## Ni12Zn3Al (space group P4/mmm)
DFT-r2SCAN results
bulk modulus: 195 GPa

## akimotoite (MgSiO3) (space group R-3)
rVV10 results
bulk modulus: 190 GPa
lab value: bulk modulus = 212 GPa (ilmenite, Brillouin scattering)

## monoclinic In₈SnPb (space group C2/m, monoclinic)
DFT-PBEsol results
bulk modulus: 45 GPa

## MgIrNiIn (space group F-43m)
DFT-PBEsol results
bulk modulus: 151 GPa

## tetragonal SrNi₄P₃ (space group P4/mmm, tetragonal)
DFT-r2SCAN results
bulk modulus: 111 GPa

## monoclinic C₁₄H₁₂ClCoN₁₁ (space group P2₁, monoclinic)
r2SCAN+rVV10 results
bulk modulus: 16 GPa

## monoclinic ordered AuInS₁.₅Te₀.₅ (space group C2, monoclinic)
DFT-PBEsol results
bulk modulus: 30 GPa

## monoclinic NiOsSb₆ (space group C2/m, monoclinic)
DFT-PBEsol results
bulk modulus: 97 GPa

## Sc6Ru5As (space group Immm)
DFT-r2SCAN results
bulk modulus: 141 GPa

## Al3Ga (space group Pm-3m)
DFT-r2SCAN results
bulk modulus: 83 GPa

## triclinic KSb₂Se₄ (space group P1̄, triclinic)
r2SCAN+rVV10 results
bulk modulus: 21 GPa

## hexagonal IrSb (space group P6₃/mmc, hexagonal)
DFT-PBEsol results
bulk modulus: 181 GPa